Compound	Space group	Case	expt.	Theory	Mean atomic volume [A^3/atom]
NaOH·3H₂O	Cm	-	-	r2SCAN+rVV10	8
Al₃PSb₂	I4̄m2	-	-	PW91	27
Y₃TlZn₂	P3̄m1	-	-	LDA	23
thallium hexafluoroantimonate	R3̄	-	-	PBE	19
La₂I₃Br₃	P6̄	-	-	r2SCAN+rVV10	35
CuAu-ordered GaAlN₂	P4̄m2	-0.5% equibiaxial strain in (110)	-	SevenNet-l3i5 (machine-learned potential)	11
hexagonal close-packed lanthanum	-	under 4 GPa pressure	La (Fm-3m) at ambient pressure: volume 37.03 Å³/atom (diffraction)	PBEsol	30
Sn₂Pb₅GeTe₂Se₆	Cm	-	-	rVV10	31
NaMg₃In₂	P4/mmm	-	-	r2SCAN	24
Li2IrAl	F-43m	-	-	r2SCAN	13
InGa₃TeSe₃	R3m	-	-	r2SCAN+rVV10	27
BaPb₂F₆	P3̄m1	-	-	r2SCAN	18